First-principles data

Ag1 Bi2 Te4 (R-3m), orbitals: Ag Bi Te | r²SCAN+rVV10 | Ag s-orbital weight at E_F in the free-standing layer 0.00 % | Ag-d fraction of N(E_F) for the isolated layer 7 % | Bi s-orbital weight at E_F in the free-standing layer 5 % | proportion of bismuth p states in the Fermi-level density of states of the isolated monolayer 3 % | Te s-orbital weight at E_F in the free-standing layer 1 % | proportion of tellurium p states in the Fermi-level density of states of the isolated monolayer 82 %
F1 Lu3 O12 Se4 (P6_3), at 300 K | DFT (r2SCAN) | frequency ω at which the normalized cumulative κ_L reaches 50% 32 1/cm | frequency ω at which the normalized cumulative κ_L reaches 90% 109 1/cm
Ge1 Ti1 Zr1 (P-62m) | DFT (r2SCAN) | E_f -0.8 eV atom⁻¹
wurtzite indium phosphide (P6_3mc), at 300 K | r²SCAN+rVV10 | median mean free path of heat-carrying phonons 550 nm | median velocity of the phonons responsible for heat conduction 2.3 km/s | κ-weighted median phonon relaxation time 300 ps
VRhSn (F-43m) | DFT (r2SCAN) | m_e* 0.48 m_0
Li3 Ni2 O6 Pt1 (C2/m) | r²SCAN+U | number of electrons in occupied 3d states per Ni atom 8.2 | nickel 3d band centre (filled states only, Fermi level at zero) -2.96 eV | number of electrons in occupied 5d states per Pt atom 7.5 | platinum 5d band centre (filled states only, Fermi level at zero) -4.23 eV | number of electrons in occupied 2p states per O atom 5.1 | oxygen 2p band centre (filled states only, Fermi level at zero) -3.44 eV
Sc4MgIr2Cu (R-3m) | DFT (r2SCAN) | interband contribution to ε_2 at 3 eV 11 | interband contribution to ε_2 at 5 eV 9.7
B1 O3 Sb1 Sr3 (P6_3/mmc), hole-type charge carriers | r²SCAN+SOC | thermopower S with 1e+18 carriers/cm³ at 300 K 584 μV K⁻¹ | thermopower S with 1e+19 carriers/cm³ at 300 K 390 μV K⁻¹ | thermopower S with 1e+20 carriers/cm³ at 300 K 223 μV K⁻¹ | thermopower S with 1e+21 carriers/cm³ at 300 K 123 μV K⁻¹
C12H8AgF3N2O4S (P-1) | r²SCAN+rVV10 | average Bader charge of F -0.68 e
Co1 Cu1 Mg2 O6 (R3), on the lattice of Mg2IrCuO6 | DFT (r2SCAN) (remark: doubtful) | magnetization M 0.4 μB/atom
ordered Cd0.5Zn0.5Se (I-42d), point defect V_Zn | r²SCAN+rVV10 with HSE06 band edges (remark: further charges may be stable) | charge-state transition level (-/2-) referenced to the VBM 0.89 eV | charge-state transition level (-/2-) under the CBM 1.02 eV
MnNb2O6 (Pbcn), (010) surface | DFT (r2SCAN) | valence band maximum below the vacuum level 5.8 eV
Ge1 N1 Pt1 Sr2 (P2_1/m) | DFT (r2SCAN) | density of states at the Fermi level with spin-orbit coupling 0.37 per eV per atom
gurimite (barium orthovanadate), point defect Zr_V, 1 in 4 | hybrid DFT (HSE06) (remark: doubtful: it includes the strain energy of another functional's geometry) | substitution energy 2.5 eV
zircon lutetium orthovanadate, +1.6% biaxial strain in the (001) plane | SevenNet-0+D3(BJ) (machine-learned potential) | frequency of the lowest Γ-point optical mode (negative values denote imaginary frequencies) 88.48 1/cm
Bi1 In1 Se2 (R3m) | r²SCAN+rVV10 | centroid of the Bi-projected phonon DOS 71 1/cm | centroid of the In-projected phonon DOS 59 1/cm | centroid of the Se-projected phonon DOS 110 1/cm
CrPt (Pmma), -3% biaxial strain in the (001) plane | MS2 | computed band gap 0.0 eV
Ca3 Cu1 Ir1 O6 (C2/c) | hybrid DFT (HSE06) | computed min. direct gap 1.59 eV
Co1 V11 (Immm), +2.4% uniaxial strain along [001] | TM | electronic DOS in a window of about ±0.4 eV centered on the Fermi energy 1.307 states/eV per atom
Ir7 Mg1 (Fm-3m) | DFT (r2SCAN) | ratio of the second-largest to the largest principal plasma energy 1 | solar absorptance of a flat surface 21 % | daylight transmittance at a film thickness of 10 nm 12 % | LSPR quality factor −ε′/ε″ (λ = 633 nm) 0.73 | R at 633 nm 75 % | difference in %R between polarizations (λ = 633 nm) 0 points
Al1 Bi1 Hf2 Pd2 (I-42d) | hybrid DFT (HSE06) | computed band gap 0.6 eV
C14H15N3O4 (P-1) | hybrid DFT (HSE06) | computed band gap 2.6 eV
SrAu2In (P63/mmc), neutral H interstitial, 32-atom cell, from the pure elements | hybrid DFT (HSE06) (remark: doubtful: it includes the strain energy of another functional's geometry) | formation energy E_f -0.1 eV
Be2 Te3 Zn1 (Cc), free carriers (electrons) | HSE06+SOC | thermopower S with 1e+18 carriers/cm³ at 900 K -664 μV K⁻¹ | thermopower S with 1e+19 carriers/cm³ at 900 K -467 μV K⁻¹ | thermopower S with 1e+20 carriers/cm³ at 900 K -274 μV K⁻¹ | thermopower S with 1e+21 carriers/cm³ at 900 K -118 μV K⁻¹
KHF2 (potassium hydrogen difluoride) (R-3m) | r²SCAN+D4+SOC | atomic volume 17 A^3/atom [measured: KHF2 (I4/mcm): volume 13.68 Å³/atom (diffraction)]
C2H3AgN4 (C2/c) | r²SCAN+rVV10 shifted to the HSE06 gap | refractive index at 589 nm for light polarized at 38° to a 1.67 | n_b(589 nm) 1.91 | refractive index (589 nm, 45° from c) 1.93
Li2CaLuMgAlN4 (P21/c) | r²SCAN+U ΔSCF, scaled to measurement | predicted lowest Ce³⁺ 4f → 5d excitation energy 1.72 eV
Cs2 F6 Fe1 Na1 (Fm-3m), at 300 K | r²SCAN+U | cubic-to-harmonic force ratio in percent at classical thermal displacements 28 | percent of heat-carrying phonon scattering due to four-phonon processes 15 | percent of lattice heat conduction due to interband phonon tunneling 10
orthorhombic Ag3Sn (001)/cubic Pd16S7 (110) junction | r²SCAN+rVV10 | W_sep 2.29 J/m2 | shortest interatomic distance across the interface 2.51 Å
Zr2C (P-3m1) | DFT (r2SCAN) | real part of the dielectric constant at a wavelength of 633 nm 1.6 | imaginary part of the relative permittivity at 633 nm 15
Al1 Ba2 O6 U1 (Fm-3m) | r²SCAN+U shifted to the HSE06 gap | RI (long-wavelength limit) 2.02 | ε_inf 4.06 | real part of the complex refractive index at 589 nm 2.05 | Abbe number 39 | E_onset (direct absorption, α = 1/μm) 5.26 eV | computed E_onset − E_g 1.08 eV
ordered Rb0.5K0.5O3 (C2/m) | DFT (r2SCAN) | E_f -0.7 eV atom⁻¹